LiNbO3-type TiMnO$_{3}$ (under an applied pressure of 10 GPa) was studied in HSE06, where its calculated smallest direct gap equals 2.949 eV and its largest spin moment on one atom equals 4.075 μB. When TiMnO3 (R3c) at ambient pressure is measured, the ordered moment is 3.9 μB (for Mn, at 2 K, by neutron diffraction). PbZnSe$_{2}$ [I-42d, tetragonal] was studied in HSE06, where its calculated smallest direct gap equals 1.884 eV. Sr$_{2}$Ag$_{2}$AsPO$_{8}$ [Amm2, orthorhombic] (+1% strain applied along the [010] axis) was studied in DD-RSH-CAM, where its calculated smallest direct gap equals 6.282 eV. Within PBEsol, the (001) surface of alpha-cristobalite SiO2 [P41212] (5.3 Å film) is found to have a calculated smallest direct gap of 3.424 eV. Experimentally, bulk SiO2 (P42/mnm) has an optical gap of 8.75 eV (single crystal, 290 K, optical absorption threshold). CoSnTe [P2$_{1}$/c, monoclinic] was studied in HSE06, where its calculated smallest direct gap equals 0.508 eV and its median energy of the optical transitions equals 2.421 eV. Within BLYP+D3(BJ), PNO$_{2}$F$_{6}$ [C2/m, monoclinic] ((001) in-plane biaxial strain of +2%, no out-of-plane cell relaxation) is found to have a calculated smallest direct gap of 2.828 eV. Ca4Ti3O10 [I4/mmm] (at 20 GPa) was studied in HSE06, where its calculated smallest direct gap equals 3.937 eV. Mg$_{3}$GeS$_{4}$ [I-42m, tetragonal] (lattice fixed to that of Mg$_{3}$GeSe$_{4}$) was studied in DD-r2SCANH, where its calculated smallest direct gap equals 3.582 eV. Within HISS+SOC, ordered Ba$_{0.5}$Sr$_{2.5}$SiO$_{5}$ [Fmm2, orthorhombic] is found to have a calculated smallest direct gap of 6.082 eV. Within B1WC, Ba3As2Sb [P-62m] is found to have a calculated smallest direct gap of 1.217 eV. Within r2SCAN+SOC, AuBiTe [C2/c, monoclinic] is found to have a calculated smallest direct gap of 0.547 eV. scheelite-type LuVO4 [I41/a] (-1.2% biaxial strain in the (110) plane) was studied in r2SCAN-L, where its calculated smallest direct gap equals 2.520 eV. As measured, unstrained LuVO4 (I41/amd) has a band gap of 3.8 eV (single crystal). Cu$_{2}$CdGeSeTe$_{3}$ [Cm, monoclinic] (+1.5% (001) biaxial strain) was studied in HSE06, where its calculated smallest direct gap equals 0.662 eV, its energy relative to the unstrained cell equals 2.379 meV/atom and its mean in-plane stress, positive in tension equals 0.913 GPa. double perovskite Ba$_{2}$MgTeO$_{6}$ was studied in DD-RSH-CAM, where its calculated smallest direct gap equals 5.560 eV. Within HISS, LiTaS$_{3}$ [R3c, rhombohedral] is found to have a calculated smallest direct gap of 1.966 eV. FrKCl$_{2}$ [R-3m, rhombohedral] was studied in LDA (VWN), where its calculated smallest direct gap equals 4.116 eV. Rb$_{4}$H$_{4}$TeS$_{3}$ [Cm, monoclinic] was studied in PBE0, where its calculated smallest direct gap equals 3.047 eV. Within r2SCANh, C18H10Cl2O2Se2 [P-1] is found to have a calculated smallest direct gap of 1.826 eV. Within r2SCAN0+SOC, AuTaF$_{6}$ [P4$_{2}$/mcm, tetragonal] is found to have a calculated smallest direct gap of 4.261 eV. GaB$_{2}$Sb$_{3}$ [Imm2, orthorhombic] was studied in HSE06, where its calculated smallest direct gap equals 1.009 eV. LaNaSeSO$_{8}$ [P3m1, trigonal] (lattice fixed to that of LaAgSeSO$_{8}$) was studied in TPSSh, where its calculated smallest direct gap equals 5.163 eV. ordered Cd$_{0.75}$Zn$_{0.25}$Se [C2/m, monoclinic] was studied in HSE06, where its calculated smallest direct gap equals 0.976 eV. CaMgGe [P-62m, hexagonal] was studied in HSE06, where its calculated smallest direct gap equals 0.316 eV and its median energy of the optical transitions equals 2.628 eV. TiSi$_{3}$C$_{4}$ [P3m1, trigonal] (under an applied pressure of 2.5 GPa) was studied in mBEEF, where its calculated smallest direct gap equals 1.704 eV.